Calculated properties

[GGA-PBEsol] Ti3BPb [Pm-3m]: Poisson's ratio ν_H in the Hill approximation = 0.242, longitudinal wave velocity of the polycrystalline aggregate = 5.679 km/s, polycrystalline shear wave velocity = 3.312 km/s, θ_D from elastic constants = 434.6 K
[GGA-PBEsol] antifluorite K2Se [Fm-3m], at 2 GPa: Poisson's ratio ν_H in the Hill approximation = 0.351, longitudinal wave velocity of the polycrystalline aggregate = 3.797 km/s, polycrystalline shear wave velocity = 1.819 km/s, θ_D from elastic constants = 189.2 K
[GGA-PBEsol] vacancy-ordered double perovskite rubidium hexachlorostannate(IV) [Fm3̄m, cubic]: Poisson's ratio ν_H in the Hill approximation = 0.272, longitudinal wave velocity of the polycrystalline aggregate = 2.628 km/s, polycrystalline shear wave velocity = 1.471 km/s, θ_D from elastic constants = 159.5 K
[GGA-PBEsol] rock-salt caesium chloride [Fm3̄m, cubic]: Poisson's ratio ν_H in the Hill approximation = 0.304, longitudinal wave velocity of the polycrystalline aggregate = 2.647 km/s, polycrystalline shear wave velocity = 1.405 km/s, θ_D from elastic constants = 135.5 K [measured: CsCl (CsCl type, Pm-3m): longitudinal speed of sound = 2.809 km/s (298 K, Hill average from single-crystal constants, ultrasonic pulse), transverse speed of sound = 1.586 km/s (298 K, Hill average from single-crystal constants, ultrasonic pulse); CsCl (Pm-3m): Poisson's ratio = 0.264 (isotropic value compiled from measured elastic data), Debye temperature = 175 K]